Simulation summary

- Sn2AgSe4 in No. 82: r²SCAN+rVV10 atomic volume 28 Å³/atom
- NiInSe2 in No. 187: r²SCAN atomic volume 22 Å³/atom
- Au2InSb in No. 6, +0.75% strain applied along the [010] axis: MACE-MPA-0 (machine-learned potential) atomic volume 23 Å³/atom
- PtIrMoW in No. 47: PET-OMAD-S (machine-learned potential) atomic volume 15 Å³/atom
- W26S53 in No. 1: r²SCAN+D4 atomic volume 19 Å³/atom
- Ru3TbB2 in No. 191: r²SCAN atomic volume 13 Å³/atom; vs experiment: volume = 13.12 Å³/atom (diffraction)
- ScSrBa2O6 in No. 225: SevenNet-l3i5 (machine-learned potential) atomic volume 18 Å³/atom
- NiV3Ti2 in No. 166: r²SCAN atomic volume 14 Å³/atom
- Sc2SI2 in No. 166: r²SCAN+rVV10 atomic volume 26 Å³/atom
- C8H12O3 in P-1: r²SCAN+rVV10 atomic volume 8 Å³/atom; vs experiment: volume = 8.85 Å³/atom (200 K, diffraction)
- CrMn3P6Te2O24 in No. 1: r²SCAN+U atomic volume 13 Å³/atom
- HgLaRbSe3 in No. 63: r²SCAN+rVV10 atomic volume 31 Å³/atom
- TlIn2GaBr4 in P2/m: r²SCAN+rVV10 atomic volume 34 Å³/atom
- ordered SnSe0.5S1.5 in No. 31: r²SCAN+rVV10 atomic volume 24 Å³/atom
- CuNaSc2O4 in No. 166, 2:2 superlattice: GGA-PBEsol atomic volume 13 Å³/atom
- AlCsP2Se4S3 in No. 5: r²SCAN+rVV10 atomic volume 27 Å³/atom
- In6PN2Sb3 in No. 8: GGA-PBEsol atomic volume 26 Å³/atom
- NiH10As4O16 in No. 2: r²SCAN+U+rVV10 atomic volume 10 Å³/atom
- Pt3Fe3Sb2As in No. 174: r²SCAN+rVV10 atomic volume 17 Å³/atom
- AlTeBr in No. 14: r²SCAN+rVV10 atomic volume 32 Å³/atom
- FrCdP in P4/nmm: r²SCAN+rVV10 atomic volume 30 Å³/atom
- SrHOF in P63mc: PET-OMat-S (machine-learned potential) atomic volume 14 Å³/atom
- Ga2AlP2Sb in No. 8: vdW-DF-C09 atomic volume 23 Å³/atom
- Ag2BaO2 in No. 141: r²SCAN atomic volume 19 Å³/atom